Computed values

C4H3Cl2NS [P21/c] was studied in r²SCAN+rVV10 shifted to the HSE06 gap, where its direct absorption edge (α = 1 μm⁻¹) equals 4.11 eV, its calculated blueshift of the absorption onset from the bandgap equals 0.00 eV, its direct absorption edge (α = 10 μm⁻¹) equals 4.20 eV, its optical absorption coefficient for vertical transitions at a wavelength of 589 nm equals 0.00 per μm and its photovoltaic efficiency limit of a 0.5 μm film from direct optical transitions equals 0.0 %.
Experimentally, ScNi (Pm-3m) has a formation enthalpy of -89.3 kJ/mol (by direct synthesis calorimetry). Within r2SCAN, ScNi [Pm-3m] is found to have an E_form of -0.48 eV/atom.
Pb5SnS6 [P-3m1] was studied in r2SCAN (remark: without LO-TO splitting), where its highest Γ-point phonon frequency equals 237 1/cm.
Within r2SCAN, W2Pd3Pt [Pmm2] is found to have an imaginary part of the interband dielectric function at 3 eV of 27 and an imaginary part of the interband dielectric function at 5 eV of 9.3.
rhombohedral In₆AlP₇ [R3m, no. 160] was studied in r2SCAN, where its hole effective mass mh* harmonically averaged over directions equals 0.216 m_0.
β-AlGaO3/β-Al0.25In0.5Ga1.25O3 on β-Ga2O3(010) was studied in a dielectric-dependent hybrid + spin-orbit coupling, where its Ec(β-Al₀.₂₅In₀.₅Ga₁.₂₅O₃) - Ec(β-AlGaO₃) equals -1.398 eV, its calculated Eg(β-AlGaO₃) equals 6.116 eV and its calculated Eg(β-Al₀.₂₅In₀.₅Ga₁.₂₅O₃) equals 4.582 eV.
rhombohedral gallium(II) sulfide [R-3m, no. 166] (ε_biax = +2% in the (10-10) plane) was studied in rev-vdW-DF2, where its hole effective mass mh* harmonically averaged over directions equals 0.419 m_0, its E_strained − E_unstrained equals 3.298 meV per atom and its mean in-plane normal stress in the tension-positive convention equals 1.337 GPa.
trigonal CaMg₂N₂ (0001) on tetragonal MgF₂ (100) was studied in r²SCAN+rVV10, where its work of separation equals 0.648 J/m², its shortest interfacial contact distance equals 2.00 angstrom and its interface dipole equals -1.43 eV.
Within SevenNet-0 (machine-learned potential), TlCdFBr2 [P21/m] (remark: doubtful: it includes the strain energy of another functional's geometry) is found to have an E_form of -1.31 eV/atom.
A P-on-N substitution in tetragonal zinc cyanamide [I-42d, no. 122] was studied in r²SCAN with HSE06 band edges (remark: further charges may be stable), where its ZPL energy for electron capture by the +1 charge state equals 3.88 eV, its dFC (electron capture, initial charge state +1) equals 0.71 eV, its mean phonon energy Eph for capture of an electron by the +1 charge state equals 86 meV, its classical electron capture barrier ΔEb (initial charge +1) equals 3.55 eV, its photoluminescence peak energy for radiative recombination of a conduction-band electron with the defect in charge state +1 equals 3.17 eV and its emission bandwidth at 300 K for electron capture by a center of charge +1 equals 0.60 eV.
Within r2SCAN, ZrCuAuIn [F-43m] is found to have a modulus of elasticity in shear of 34.4 GPa, a tensile modulus of 95.1 GPa, a Poisson's ratio σ of 0.38, a crystallographic density Dx of 10.8 g/cm^3, a bulk modulus under hydrostatic loading of 135 GPa and a universal anisotropy of 3.3.
trigonal SrCa₂O₃ [P-3m1, no. 164] was studied in r²SCAN0, where its magnetic moment per atom equals 0.00 μB per atom.